Compound & Space group & Case & Theory & Remark & Result & lab value \\
\hline
rhombohedral elemental sulfur & #148 & +2.25% biaxial strain in the (0001) plane, other dimensions held & r²SCAN & - & hole effective mass (harmonic mean over directions) 2.887 m_0 & - \\
Re2Co21B6 & #225 & - & r²SCAN & - & shear modulus 113 GPa; modulus of elasticity in tension 297 GPa; Poisson's coefficient ν 0.31; density 9.95 g/cc; modulus of hydrostatic compression 265 GPa; universal elastic anisotropy index 0.11 & - \\
Hf2PtS6 & #164 & - & vdW-DF3-opt1 & - & average volume per atom 20.6 Å^3/atom & - \\
MgHfPd & #129 & - & r²SCAN & - & average volume per atom 18.4 Å^3/atom & - \\
CuAu-ordered copper indium selenide & - & - & r²SCAN & - & lowest zone-centre optic mode frequency (negative when imaginary) 53.05 cm^-1; lattice thermal conductivity (κ_xx + κ_yy + κ_zz)/3 at 300 K 7.950 W/m·K; lattice thermal conductivity perpendicular to the c axis at 300 K 8.224 W/m·K; average lattice thermal conductivity of the isotopically pure crystal at 300 K 8.009 W/m·K & CuInSe2 (chalcopyrite, I-42d): thermal conductivity 0.09 W/(cm K), thermal conductivity 3.7 W/(m K) (300 K) \\
PdO2F2 & #2 & +1.6% biaxial strain in the (100) plane & HSE06+D3(BJ) & - & calculated E_g (direct) 2.147 eV & - \\
CoPtCrO6 & #15 & - & r2SCAN+U & - & number of 3d electrons per cobalt atom in filled states 6.9; E_F-referenced center of mass of the occupied Co 3d partial DOS -4.57 eV; number of 5d electrons per platinum atom in filled states 7.4; E_F-referenced center of mass of the occupied Pt 5d partial DOS -4.63 eV; number of 3d electrons per chromium atom in filled states 4.0; E_F-referenced center of mass of the occupied Cr 3d partial DOS -3.27 eV & - \\
C4H14N12O2 & #14 & - & r2SCAN+rVV10 & - & m_e* 6.90 m_0 & - \\
Ta4VRu5 & #123 & - & r²SCAN & - & V-site V_zz 0.94 ×10²¹ V/m²; V quadrupolar asymmetry parameter η_Q 0.00; absolute value of the nuclear quadrupole coupling constant of vanadium 1.19 MHz; highest zero-field quadrupole resonance frequency of the V nuclei 0.254 MHz & - \\
SrLaPd2Sb2 & #164 & - & r2SCAN+rVV10 & - & real permittivity ε′ at 633 nm 3.7; imaginary part of the dielectric function at 633 nm 11 & - \\
MgMn6Sn6 & #191 & - & r²SCAN & - & incompressibility 63 GPa & - \\
PbCoOsO6 & #149 & - & r2SCAN+U & - & minimum cobalt–oxygen bond distance d_min 1.89 Å; minimum osmium–oxygen bond distance d_min 1.89 Å; minimum lead–oxygen bond distance d_min 2.49 Å & - \\
chalcopyrite zinc tin diphosphide & - & +2% biaxial strain in the (001) plane & GGA-PBEsol & - & average volume per atom 22.7 Å^3/atom & - \\
NH4Sc(NH3)F4 & #5 & - & r2SCAN+rVV10 & - & effective mass of holes in the a direction 1.5 m_0; effective hole mass parallel to b 7.1 m_0 & - \\
CaMn3(CO3)4 & R32 & - & r2SCAN+U & - & slope of E_g versus pressure -33.4 meV/GPa; calculated band-gap deformation potential dE_g/d ln V 3.32 eV; calculated direct band gap deformation potential ∂E_g,dir/∂ln V 3.90 eV; relative change in magnetic moment per unit volumetric strain, (dM/M)/(dV/V) 0.04; modulus of hydrostatic compression 99.5 GPa & - \\
Pd3Zn2In & P4/mmm & -2.4% uniaxial strain along [100] & r2SCAN-L & - & near-Fermi-level density of states (DOS, window half-width ≈ 0.2 eV) 0.339 states/eV per atom & - \\
NaHfAsSe & R3m & - & r2SCAN shifted to the HSE06 gap & - & index of refraction at 589 nm for light polarized perpendicular to the c-axis 5.24; real part of the refractive index for E ∥ c at 589 nm 3.51 & - \\
CaMgRh4 & #216 & - & r²SCAN & metallic, and in good metals electrons carry most of the heat & Pugh's ductility index (B/G) 2.85; compressional wave velocity 5.28 km/s; transverse sound velocity 2.58 km/s; average sound speed v_avg 2.90 km/s; θ_Debye 338 K; minimal lattice thermal conductivity (k_min) 0.89 W/m·K & - \\
Sr2RhSn2 & #12 & - & r²SCAN & - & incompressibility 48 GPa & - \\
Eu(NO3)3 & #14 & - & r2SCAN+rVV10 & - & m_e* 15.00 m_0 & - \\
Sr2SiB2O7 & #113 & - & r²SCAN & - & total magnetic moment per atom 0.00 μB per atom & - \\
zircon-type scandium orthovanadate & #141 & - & r²SCAN & - & average volume per atom 11.7 Å^3/atom & volume 11.72 Å³/atom (diffraction) \\
HgCd3Te4 & P-43m & electrons & HSE06 with spin–orbit coupling & - & Seebeck coefficient (1e+18 cm⁻³ doping, 300 K) -170 uV/K; Seebeck coefficient (1e+19 cm⁻³ doping, 300 K) -53 uV/K & - \\
Sr2MnGe2O7 melilite & - & - & r2SCAN+U shifted to the HSE06 gap & - & index of refraction at 589 nm for light polarized perpendicular to the c-axis 1.74; real part of the refractive index for E ∥ c at 589 nm 1.78 & - \\